{"compound": "rocksalt niobium monocarbide", "space_group": "Fm-3m, no. 225", "system": "V_C⁰", "method": "r2SCAN with the RPA's correction", "RPA-corrected E_vac (most electronegative element) [eV]": 0.40}
{"compound": "monoclinic KNiGa2(PO4)3·2H2O", "space_group": "C2/c, no. 15", "method": "r2SCAN+U", "√⟨u²⟩ per Cartesian component for K at 0 K [Å]": 0.081, "√⟨u²⟩ per Cartesian component for Ni at 0 K [Å]": 0.043, "√⟨u²⟩ per Cartesian component for Ga at 0 K [Å]": 0.037, "√⟨u²⟩ per Cartesian component for H at 0 K [Å]": 0.139, "√⟨u²⟩ per Cartesian component for P at 0 K [Å]": 0.041, "√⟨u²⟩ per Cartesian component for O at 0 K [Å]": 0.061}
{"compound": "orthorhombic Sr2Mg3O5", "space_group": "Immm, no. 71", "system": "-0.8% [001] uniaxial strain", "method": "rVV10", "E_strained − E_unstrained [meV atom⁻¹]": 0.558, "σ (uniaxial, tension positive) [GPa]": -1.506}
{"compound": "monoclinic La3AgO6", "space_group": "P2/m, no. 10", "system": "at a temperature of 300 K", "method": "r²SCAN", "C_V [MJ/(m³ K)]": 2.25, "third-order force as a percentage of the second-order force for classical thermal displacements": 15}
{"compound": "zinc-blende InP", "space_group": "F-43m", "system": "S on P's site next to interstitial H", "method": "HSE06", "metastable ε(2+/+) − E_v [eV]": 1.19, "metastable E_c − ε(2+/+) [eV]": 0.16, "metastable ε(+/0) − E_v [eV]": 0.48, "metastable E_c − ε(+/0) [eV]": 0.87}
{"compound": "tetragonal Sr2Pd4GaAs3", "space_group": "P-4m2, no. 115", "method": "r²SCAN", "K_0 [GPa]": 94}
{"compound": "trigonal Hf10Ga6C", "space_group": "P-31m, no. 162", "method": "r²SCAN", "resistivity × MFP, worst axis [×10⁻¹⁶ Ω m²]": 36.6}
{"compound": "CsCl-type rubidium bromide", "method": "r2SCAN+rVV10", "K_0 [GPa]": 20, "expt.": "bulk modulus 16.3 GPa (extrapolated to zero pressure, where this structure is unstable, at 300 K, by x-ray diffraction under compression, on a polycrystal)"}
{"compound": "Al4PAs2Sb", "space_group": "P-4m2", "method": "r²SCAN", "volume [Å3/atom]": 24}
{"compound": "ScNb2Mn3", "space_group": "P4/mmm", "system": "at 8 GPa", "method": "SCAN", "remark": "doubtful: the cells may be in different spin or electronic states, so their differences needn't come from the stated change", "DOS near E_F (about ±0.2 eV) [states/eV per atom]": 0.760, "spin polarization near E_F [%]": -66.72, "largest local spin magnetic moment μ_spin [μ_B]": 0.941}
{"compound": "cubic PdTl2Cl6", "space_group": "Fm-3m, no. 225", "method": "BLYP", "minimum optical phonon frequency ω_min at the Γ point (imaginary modes negative) [1/cm]": 13.33}
{"compound": "Ti3Mn8Ga", "space_group": "Cm", "method": "r²SCAN", "remark": "metallic, and in good metals electrons carry most of the heat", "bulk modulus divided by modulus of rigidity": 0.95, "speed of longitudinal sound waves [km s⁻¹]": 5.18, "shear wave velocity [km s⁻¹]": 3.43, "average acoustic velocity [km s⁻¹]": 3.75, "θ_Debye [K]": 462, "minimum lattice thermal conductivity [W/mK]": 1.1}
{"compound": "hexagonal ScCr6Si6", "space_group": "P6/mmm, no. 191", "method": "r²SCAN", "color coordinate L*": 76, "CIELAB a*": -2, "b*": 4, "CIELAB chroma C*": 5}
{"compound": "monoclinic Cd8S2Se5Te", "space_group": "Cm, no. 8", "system": "V_Se⁰ (site 2 of 5), 32-atom simulation cell, with respect to the elemental phases", "method": "r²SCAN", "E_f [eV]": 3.0}
{"compound": "trigonal GaAl3N2P2 (11-20)", "space_group": "P3m1, no. 156", "system": "3.5-Å-thick slab", "method": "r2SCAN+rVV10", "conduction band minimum below the vacuum level [eV]": 3.0}
{"compound": "rhombohedral La4Ag2ZnAl", "space_group": "R-3m, no. 166", "method": "r²SCAN", "electric field gradient V_zz at Ag [×10²¹ V/m²]": -0.02, "electric field gradient V_zz at Zn [×10²¹ V/m²]": 1.27, "Zn quadrupolar asymmetry parameter η_Q": 0.00, "Zn quadrupolar coupling magnitude [MHz]": 3.76, "highest-frequency Zn NQR line [MHz]": 1.13, "electric field gradient V_zz at Al [×10²¹ V/m²]": -0.37}
{"compound": "cubic MnCoPdGa", "space_group": "F-43m, no. 216", "method": "r²SCAN", "reflectance at 450 nm [%]": 41, "reflectance at 550 nm [%]": 54, "reflectance at 633 nm [%]": 51, "reflectance at 650 nm [%]": 49}
{"compound": "scheelite-type strontium molybdate", "space_group": "I41/a, no. 88", "system": "Ni_Mo, substituted fraction x = 1/4", "method": "PBEsol", "net spin magnetic moment per cell [μ_B]": 4, "largest local spin magnetic moment μ_spin [μ_B]": 1.470}
{"compound": "monoclinic RbKNiBr4", "space_group": "P21/m, no. 11", "method": "HSE06", "magnitude of the largest Ni magnetic moment within atomic spheres [μ_B]": 1.65}
{"compound": "rhombohedral Pd6Se", "space_group": "R-3m, no. 166", "method": "r²SCAN", "volume [Å3/atom]": 15}
{"compound": "Ag2MgSiSe4", "space_group": "I-42m", "method": "r2SCAN with spin–orbit coupling", "r²SCAN energy gap with spin-orbit interaction [eV]": 1.26}
{"compound": "tetragonal LaAgSb2", "space_group": "P4/nmm, no. 129", "method": "RPBE", "length of lattice vector a [Å]": 4.468, "lattice parameter c [Å]": 11.124, "expt.": "a = 4.394, c = 10.868 Å (tetragonal layered, single crystal, 240 K, single-crystal X-ray diffraction)"}
{"compound": "tetragonal BeZnSn2As4", "space_group": "I-4, no. 82", "system": "Li_Be", "method": "r2SCAN with HSE06 band edges", "ε(0/-) − E_v [eV]": 0.03, "E_c − ε(0/-) [eV]": 1.12}
{"compound": "hexagonal NbN(10-10)/orthorhombic GeAsSe(001)", "method": "r2SCAN+rVV10", "remark": "this method failed a lab check: work of separation", "separation work [J/m2]": 0.32}